Crystal  Space group  Theory  Estimated Stokes shift for trivalent cerium [eV]  Estimated FWHM of each of the two Ce³⁺ emission bands at 300 K [meV]
La4Si2O8NF  P21, no. 4  an estimate of Ce³⁺'s light (r2SCAN+U ΔSCF and a learned potential's force constants)  0.51  303
pyrochlore Gd2Hf2O7  -  an estimate of Ce³⁺'s light (PBEsol ΔSCF and a learned potential's force constants)  0.16  164